Calculated properties

Task: estimate the HSE06 hybrid DFT result for Sb2 Zn1 (#14).
Answer: computed Eg 0.9 eV

Task: estimate the v2-sregTM result for Nb2MoO8 (Cmm2) (on the lattice of V2MoO8).
Answer: computed Eg 1.7 eV

Q: What does HSE06 hybrid DFT give for Cl8 Ga2 Li1 Na1 (#119)?
A: The computed Eg is 5.7 eV.

Task: estimate the HSE06 hybrid DFT result for IrNi3Ge2Si2 (Amm2).
Answer: computed Eg 0.0 eV

Q: What does HSE06 hybrid DFT give for K3 Nb2 O8 Sc1 (#164)?
A: The computed Eg is 5.6 eV.

Q: What does HSE06 hybrid DFT give for Ge3 S1 Se2 Y6 (#12)?
A: The computed Eg is 0.0 eV.

Q: What does r2SCAN meta-GGA give for Ag1 Cd2 Ga1 S4 (#121)?
A: The computed Eg is 1.4 eV.
Experiment gives Ag1 Cd2 Ga1 S4 (orthorhombic, Pmn21) an optical gap of 2.15 eV (300 K).

Task: estimate the HSE06 hybrid DFT result for Br2 Cr1 F1 K1 (#123).
Answer: computed Eg 1.0 eV

Q: What does DFT-LDA give for Al2 As1 Sb1 (#123) (uniaxial [110] strain of -1.2%)?
A: The computed Eg is 0.0 eV.

Q: What does rev-vdW-DF2 give for Ba2 N1 (#166)?
A: The computed Eg is 0.0 eV.
In experiments on it, the band gap is 0 eV (metallic, no gap).

Q: What does AM05 give for Al1 Ga1 In2 Se6 (#1) (at a pressure of 8 GPa)?
A: The computed Eg is 1.1 eV.

Task: estimate the HSE06 hybrid DFT result for Na2 S2 Zn1 (#72).
Answer: computed Eg 3.6 eV

Q: What does r2SCAN meta-GGA give for Al3 Mg4 (#12)?
A: The computed Eg is 0.0 eV.

Task: estimate the r2SCAN meta-GGA result for HfSnSe2Te2 (P-3m1) (-2.4% uniaxial strain along [0001]).
Answer: computed Eg 0.0 eV

Task: estimate the HSE06 hybrid DFT result for Ir1 O1 Y3 (100) (#63) (3.7 Å thick).
Answer: computed Eg 0.0 eV

Q: What does HSE06 hybrid DFT give for Bi2 Ge1 Te4 (#166)?
A: The computed Eg is 1.0 eV.
Measurements on Bi2 Ge1 Te4 (R-3m) find a band gap of 0.18 eV.